DFT results

| formula | symmetry | functional | remark | B/G | longitudinal sound velocity [km s⁻¹] | transverse sound velocity [km s⁻¹] | mean sound speed [km s⁻¹] | Debye temperature θ_D [K] | minimum lattice thermal conductivity [W/mK] | lab value |
|---|---|---|---|---|---|---|---|---|---|---|
| Yb3Ge5 | P-62m | r2SCAN | metallic, and in good metals electrons carry most of the heat | 1.24 | 3.77 | 2.35 | 2.59 | 278 | 0.61 | - |
| BaTiGe2O7 | C2 | r2SCAN | - | 1.94 | 5.95 | 3.29 | 3.67 | 460 | 1.2 | - |
| Ca3Si4 | #71 | r2SCAN | metallic, and in good metals electrons carry most of the heat | 1.46 | 6.87 | 4.11 | 4.55 | 481 | 1.1 | - |
| La3RhIrPtSn3 | #174 | r2SCAN | metallic, and in good metals electrons carry most of the heat | 2.32 | 4.05 | 2.12 | 2.37 | 247 | 0.56 | - |
| Ca2Pd4CuSb3 | #115 | r2SCAN | metallic, and in good metals electrons carry most of the heat | 5.61 | 3.91 | 1.48 | 1.68 | 181 | 0.50 | - |
| ScRh2Zn | #123 | r2SCAN | metallic, and in good metals electrons carry most of the heat | 2.47 | 5.39 | 2.77 | 3.10 | 376 | 1.0 | - |
| AgCrSe2 | #166 | r2SCAN | - | 3.80 | 3.93 | 1.73 | 1.96 | 215 | 0.56 | AgCrSe2 (R3m): longitudinal speed of sound 3.65 km/s (at room temperature, by the ultrasonic pulse-echo method), transverse speed of sound 1.78 km/s (at room temperature, by the ultrasonic pulse-echo method), mean speed of sound 2.003 km/s (295 K, Debye average of pulse-echo speeds of sound), Debye temperature 172 K (polycrystal, from elastic constants, from pulse-echo speeds of sound at room temperature) |
| RhPdSi | #216 | r2SCAN | metallic, and in good metals electrons carry most of the heat | 3.01 | 5.74 | 2.75 | 3.10 | 376 | 1.0 | - |
| URuS3 | #62 | r2SCAN | - | 2.06 | 4.88 | 2.65 | 2.96 | 334 | 0.82 | - |
| KCr3O8 | #12 | r²SCAN+U | - | 1.59 | 4.58 | 2.68 | 2.97 | 360 | 0.92 | - |
| SrMn2Si2 | I4/mmm | r2SCAN | metallic, and in good metals electrons carry most of the heat | 1.12 | 5.78 | 3.69 | 4.06 | 452 | 1.0 | - |
| C13H15NO3 | #2 | r²SCAN+rVV10 | - | 2.15 | 3.89 | 2.09 | 2.33 | 339 | 1.1 | - |